Task: estimate the r²SCAN result for Zr$_{6}$CO$_{2}$N$_{3}$ (C2/m).
Answer: modulus of elasticity in shear 125 GPa, E-modulus 317 GPa, Poisson's ratio (μ) 0.27, density 7.14 g/cm³, B 230 GPa and universal anisotropy 0.52

Task: estimate the r²SCAN result for YGe$_{2}$NbO$_{8}$ (I$\bar{4}$m2).
Answer: energy above the convex hull 117 meV atom⁻¹, E$_{coh}$ per atom 5.94 eV atom⁻¹ and density 5.29 g/cm³

Q: What does r2SCAN with spin–orbit coupling give for Ba$_{2}$SrBi$_{2}$ (Cmc2$_{1}$) (remark: The undoped crystal's own electrons and holes change the coefficient by 10 μV/K or more up to 10¹⁹ per cm³ at 900 K, and the second set's often at heavier doping and lower temperature too. Those values hang on the gap, and on giving electrons and holes the same relaxation time. r2SCAN usually makes a gap too narrow. HSE06 gives these bands a gap of 0.88 eV)?
A: The thermopower S (undoped, T = 600 K) is -292 μV/K and the thermopower S (undoped, T = 900 K) is -272 μV/K.

Task: estimate the LAK result for HfTiSi$_{2}$O$_{8}$ (I$\bar{4}$m2).
Answer: volume 10.4 Å³ per atom

Q: What does r²SCAN give for K2NaRhF6 (Fm-3m) (remark: has imaginary modes)?
A: The high-frequency dielectric constant ε$_{∞}$ is 2.24, the refractive index n is 1.50, the double refraction is 0.000, the sub-bandgap reflectance is 0.039, the clamped-ion polarisability is 10.1 Å³ per formula unit and the max. polar LO freq. is 597 cm-1.

Task: estimate the vdW-DF3-opt2 result for InGa$_{3}$As$_{4}$ (Pmm2) (+1% biaxial strain in the (010) plane).
Answer: E$_{strain}$ 1.824 meV atom⁻¹ and direction-averaged in-plane stress σ$_{ip}$ (positive for tension) 1.200 GPa

Task: estimate the r2SCAN+rVV10 result for Cs2Se5 (P212121).
Answer: bulk modulus B$_{0}$ 14 GPa

Q: What does r2SCAN+rVV10 give for ScRh$_{3}$(110)/ScAuSn(110)?
A: The shortest nearest-neighbor distance across the interface is 2.53 angstrom and the interface dipole Δ is 0.17 eV.

Q: What does r2SCAN+U give for Ti$_{4}$Ge(PO$_{4}$)$_{6}$ (R3)?
A: The 3d orbital population per Ti atom (occupied states) is 1.9, the centre of gravity of the occupied Ti 3d states with respect to the top of the valence band is -3.88 eV, the 4s orbital population per Ge atom (occupied states) is 1.7, the centre of gravity of the occupied Ge 4s states with respect to the top of the valence band is -3.69 eV, the 4p orbital population per Ge atom (occupied states) is 1.1 and the centre of gravity of the occupied Ge 4p states with respect to the top of the valence band is -2.95 eV.

Task: estimate the r2SCAN+D3(BJ) result for a neutral N monovacancy (next to 1 In, 3 Sc and 2 Y) in YSc$_{2}$InN$_{4}$ (C2/m) (32-atom cell, from the pure elements).
Answer: formation energy 3.49 eV

Q: What does r²SCAN give for Ag$_{3}$Zr$_{2}$F$_{14}$ (P$\bar{1}$)?
A: The energy above the convex hull is 25 meV atom⁻¹, the E$_{coh}$ per atom is 4.43 eV atom⁻¹ and the density is 4.53 g/cm³.

Q: What does r2SCAN with spin–orbit coupling give for Cu$_{3}$PSe$_{4}$ (copper selenophosphate) (I$\bar{4}$2m) (remark: The undoped crystal's own electrons and holes change the coefficient by 10 μV/K or more up to 10¹⁸ per cm³ at 300 K, up to 10¹⁹ at 600 K and up to 10²⁰ at 900 K, and the second set's often at heavier doping and lower temperature too. Those values, of which some even have their sign reversed, hang on the gap, and on giving electrons and holes the same relaxation time. r2SCAN usually makes a gap too narrow. HSE06 gives these bands a gap of 0.89 eV)?
A: The 300 K conductivity-to-relaxation-time ratio (undoped) is 0.020 ×10¹⁸ per Ω m s, the 600 K conductivity-to-relaxation-time ratio (undoped) is 0.67 ×10¹⁸ per Ω m s and the 900 K conductivity-to-relaxation-time ratio (undoped) is 2.8 ×10¹⁸ per Ω m s.

Q: What does DD-RSH-CAM give for a N monovacancy in Zr$_{2}$N$_{2}$Se (P6$_{3}$/mmc) (remark: further charges may be stable)?
A: The (3+/2+) CTL above the VBM is 0.23 eV, the (3+/2+) CTL below the CBM is 0.97 eV, the (2+/+) CTL above the VBM is 0.50 eV, the (2+/+) CTL below the CBM is 0.71 eV, the (+/0) CTL above the VBM is 1.19 eV and the (+/0) CTL below the CBM is 0.01 eV.

Q: What does HSE06 give for Na$_{3}$WN$_{3}$ (Cc)?
A: The volume is 15.3 Å³ per atom.
When it is measured, the volume is 15.37 Å³/atom (293 K, diffraction).

Q: What does r²SCAN give for PdZnAl$_{4}$ (I4$_{1}$/amd)?
A: The formation energy per atom is -0.35 eV atom⁻¹.

Q: What does PBEsol give for scheelite scandium orthovanadate?
A: The formation energy per atom is -2.95 eV atom⁻¹.

Q: What does r²SCAN give for TaFe$_{4}$Co (F$\bar{4}$3m)?
A: The reflectivity for light of wavelength 450 nm is 51 %, the reflectivity for light of wavelength 550 nm is 62 %, the reflectivity for light of wavelength 633 nm is 59 % and the reflectivity for light of wavelength 650 nm is 60 %.

Q: What does PBEsol give for Ni$_{5}$Sb (Cmmm)?
A: The lowest zone-centre optic mode frequency (negative when imaginary) is 139.9 cm-1.

Task: estimate the r2SCAN+rVV10 result for LaYSb (I4/mmm).
Answer: unscreened Drude plasma frequency ħω_p 2.68 eV, smallest eigenvalue of the unscreened plasma frequency tensor 1.75 eV, lowest-energy plasmon 13.34 eV, solar absorptance of an opaque sample 57 %, visible light transmittance of a 10 nm film 44 % and hyperbolic window width 0.00 eV

Q: What does r²SCAN give for Sc$_{2}$WRu$_{5}$Si$_{2}$ (P4/mbm)?
A: The bulk modulus B$_{0}$ is 228 GPa.

Task: estimate the SevenNet-l3i5 (machine-learned potential) result for TaTiPt$_{10}$ (C2/m).
Answer: volume 15.7 Å³ per atom

Q: What does PBEsol give for a neutral Co interstitial in Co7Ge4 (P-6m2) (33-atom cell, Co-rich) (remark: doubtful)?
A: The formation energy is -0.32 eV.

Task: estimate the GFN1-xTB (tight binding) result for PbGeSi8 (R3m).
Answer: volume 23.9 Å³ per atom

Task: estimate the r²SCAN result for CrFe2Ni (I-4m2).
Answer: average Bader volume per Cr atom 10.6 Å^3, average Bader volume per Fe atom 11.8 Å^3 and average Bader volume per Ni atom 12.7 Å^3